Computed values

Q: What does r2SCAN+rVV10 give for Fr2AgInBr6 (space group Fm-3m)?
A: The Vzz(Fr) is 0.00 ×10²¹ V/m², the Vzz(Ag) is 0.00 ×10²¹ V/m², the Vzz(In) is 0.00 ×10²¹ V/m², the Vzz(Br) is 31.8 ×10²¹ V/m², the quadrupole asymmetry parameter for bromine is 0.00 and the size of the Br NMR quadrupolar coupling CQ is 237 MHz.

Task: estimate the DFT (r2SCAN) result for NpHgK2O6 (space group C2/m, monoclinic).
Answer: magnetic moment at the Hg site 0.15 μB and magnetic moment at the Np site 0.10 μB

Task: estimate the r2SCAN+rVV10 result for W2AgO2F9 (space group P2/c, monoclinic).
Answer: calculated smallest direct gap including spin–orbit coupling (SOC) 3.07 eV

Task: estimate the HSE06 with spin–orbit coupling result for holes in AlScCO (space group R-3m, rhombohedral).
Answer: thermoelectric power at 600 K and a carrier density of 1e+18 cm⁻³ 609 μV K⁻¹, thermoelectric power at 600 K and a carrier density of 1e+19 cm⁻³ 411 μV K⁻¹, thermoelectric power at 600 K and a carrier density of 1e+20 cm⁻³ 213 μV K⁻¹ and thermoelectric power at 600 K and a carrier density of 1e+21 cm⁻³ 45 μV K⁻¹

Experimentally, C7H7BBr2O4 (P-1) has a volume of 12.70 Å³/atom (293 K, diffraction).
Q: What does r2SCAN+rVV10 give for C7H7BBr2O4 (space group P-1, triclinic)?
A: The volume per atom is 12 Å3/atom.

Q: What does DFT (r2SCAN) give for Cu3Te2S2 (space group C2/m)?
A: The unscreened Drude plasma frequency ħω_p is 2.86 eV, the minimum Drude plasma frequency over polarization directions is 2.37 eV, the lowest volume plasmon energy Ep is 18.16 eV, the plasmonic quality factor −ε1/ε2 at 633 nm is 0.03, the opaque-surface solar absorptance α_sol is 52 % and the T_lum (film thickness 10 nm) is 31 %.

Q: What does DFT-LDA give for InRh2Fe (space group P4/mmm, tetragonal) (12 GPa)?
A: The magnetic moment is 1.0 μB per atom.

Task: estimate the r2SCAN+rVV10 result for Al2Cu2Bi2S3Cl8 (space group P63/m, hexagonal).
Answer: 3p orbital population per S atom (occupied states) 4.7, occupied S 3p band center relative to the valence band maximum -4.03 eV, 3p orbital population per Cl atom (occupied states) 5.5 and occupied Cl 3p band center relative to the valence band maximum -3.99 eV